Simulation summary

| compound | symmetry | functional | remark | result | experiment |
|---|---|---|---|---|---|
| chalcopyrite GaCuS2 | - | optB86b-vdW | - | orientation-averaged shear modulus G 35.2 GPa; Young's modulus of a randomly oriented polycrystal 92.1 GPa; polycrystalline Poisson's ratio ν 0.310; C11 109 GPa; C12 65.8 GPa; C13 66.9 GPa | - |
| RbTi2(PO4)3 | R-3c | r2SCAN0 | - | orientation-averaged shear modulus G 67.5 GPa; Young's modulus of a randomly oriented polycrystal 175 GPa; polycrystalline Poisson's ratio ν 0.292; C11 195 GPa; C12 80.8 GPa; C13 120 GPa | - |
| rock-salt KCl | No. 225 | PBE | - | orientation-averaged shear modulus G 9.26 GPa; Young's modulus of a randomly oriented polycrystal 23.4 GPa; polycrystalline Poisson's ratio ν 0.263; C11 36.5 GPa; C12 6.4 GPa; C13 6.4 GPa | shear modulus 9.47 GPa (rock salt, single crystal, 297 K, Hill average of single-crystal elastic constants, resonance), Young's modulus 24.25 GPa (NaCl structure, polycrystal, 298 K, Voigt-Reuss-Hill average of single-crystal constants, from single-crystal elastic constants), Poisson's ratio 0.28 (rock salt, 298 K, Hill average from single-crystal elastic constants, ultrasonic pulse), C11 40.5 GPa (sylvite, single crystal, 298 K), C12 6.6 GPa (300 K) |
| Cr2GeC MAX phase | No. 194 | vdW-DF3-opt2 | - | orientation-averaged shear modulus G 89.8 GPa; Young's modulus of a randomly oriented polycrystal 234 GPa; polycrystalline Poisson's ratio ν 0.302; C11 295 GPa; C12 138 GPa; C13 141 GPa | shear modulus 80 GPa (211 MAX phase), Young's modulus 200 GPa (polycrystal), Poisson's ratio 0.29 (ultrasound) |
| Fe7C3 | No. 62 | HSE06+D3 | perhaps far from converged in the k-mesh | orientation-averaged shear modulus G 76.3 GPa; Young's modulus of a randomly oriented polycrystal 201 GPa; polycrystalline Poisson's ratio ν 0.319; C11 287 GPa; C12 118 GPa; C13 106 GPa | - |
| NH4Cl phase III | - | RPBE | - | orientation-averaged shear modulus G 5.85 GPa; Young's modulus of a randomly oriented polycrystal 15.6 GPa; polycrystalline Poisson's ratio ν 0.335; C11 35.9 GPa; C12 5.7 GPa; C13 5.7 GPa | - |
| monoclinic CsH2PO4 | No. 11 | r2SCAN+rVV10 | - | orientation-averaged shear modulus G 11.9 GPa; Young's modulus of a randomly oriented polycrystal 31.1 GPa; polycrystalline Poisson's ratio ν 0.308; C11 87.6 GPa; C12 17.1 GPa; C13 10.7 GPa | - |
| magnesite (MgCO3) | No. 167 | BEEF-vdW | - | orientation-averaged shear modulus G 62.4 GPa; Young's modulus of a randomly oriented polycrystal 155 GPa; polycrystalline Poisson's ratio ν 0.242; C11 234 GPa; C12 66.5 GPa; C13 48.0 GPa | shear modulus 68 GPa (magnesite, single crystal, 298 K, isotropic average), Young's modulus 169.7 GPa (magnesite), Poisson's ratio 0.247 (magnesite), C11 259 GPa (magnesite, 298 K), C12 76 GPa (Brillouin scattering), C13 58.8 GPa (magnesite, 298 K) |
| wurtzite ZnS | No. 186 | RPBE | - | orientation-averaged shear modulus G 31.5 GPa; Young's modulus of a randomly oriented polycrystal 80.7 GPa; polycrystalline Poisson's ratio ν 0.282; C11 106 GPa; C12 44.5 GPa; C13 32.8 GPa | shear modulus 33.3 GPa (single crystal), Young's modulus 87.3 GPa (single crystal), Poisson's ratio 0.31 (single crystal), C11 131.2 GPa, C12 59 GPa (single crystal, ultrasonic), C13 50.9 GPa |
| cubic AlP | - | r2SCAN | - | orientation-averaged shear modulus G 51.8 GPa; polycrystalline Poisson's ratio ν 0.259; C12 66.8 GPa; C13 66.8 GPa; C44 66.9 GPa; C66 66.9 GPa | - |
| CrPdO2 | No. 166 | PBE0 | - | orientation-averaged shear modulus G 79.8 GPa; Young's modulus of a randomly oriented polycrystal 211 GPa; polycrystalline Poisson's ratio ν 0.319; C11 271 GPa; C12 105 GPa; C13 134 GPa | - |
| NaMgF3 | Pnma | PBE0 | - | orientation-averaged shear modulus G 45.0 GPa; Young's modulus of a randomly oriented polycrystal 112 GPa; polycrystalline Poisson's ratio ν 0.246; C11 140 GPa; C12 42.2 GPa; C13 50.0 GPa | shear modulus 46.7 GPa (orthorhombic perovskite, single crystal, 298 K, isotropic average) |
| alpha-Zr | No. 194 | optB86b-vdW | - | orientation-averaged shear modulus G 33.0 GPa; Young's modulus of a randomly oriented polycrystal 89.0 GPa; polycrystalline Poisson's ratio ν 0.349; C11 148 GPa; C12 68.4 GPa; C13 70.9 GPa | shear modulus 34.3 GPa, Young's modulus 96.6 GPa (sound velocities), Poisson's ratio 0.33 (hcp, polycrystal, 97.6% purity, textured), C11 143.4 GPa (single crystal, ultrasonic), C12 73.04 GPa (α (hcp), single crystal, 298 K, adiabatic), C13 67 GPa (hexagonal, single crystal, 298 K) |
| grossular (Al2Ca3Si3O12) | - | optB86b-vdW | - | orientation-averaged shear modulus G 102 GPa; Young's modulus of a randomly oriented polycrystal 253 GPa; polycrystalline Poisson's ratio ν 0.240; C11 308 GPa; C12 89.3 GPa; C13 89.3 GPa | shear modulus 104 GPa (garnet, 298 K), Poisson's ratio 0.237 (grossular garnet, 300 K, isotropic average from elastic moduli), C11 322 GPa (295 K, Brillouin scattering), C12 92.2 GPa (grossular garnet, single crystal, 300 K) |
| szomolnokite (FeSO4·H2O) | - | B3LYP | - | orientation-averaged shear modulus G 24.6 GPa; Young's modulus of a randomly oriented polycrystal 62.5 GPa; polycrystalline Poisson's ratio ν 0.272; C11 109 GPa; C12 53.1 GPa; C13 26.9 GPa | - |
| Mn5Si3O12 | No. 230 | HSE06 | - | orientation-averaged shear modulus G 60.3 GPa; Young's modulus of a randomly oriented polycrystal 159 GPa; polycrystalline Poisson's ratio ν 0.321 | - |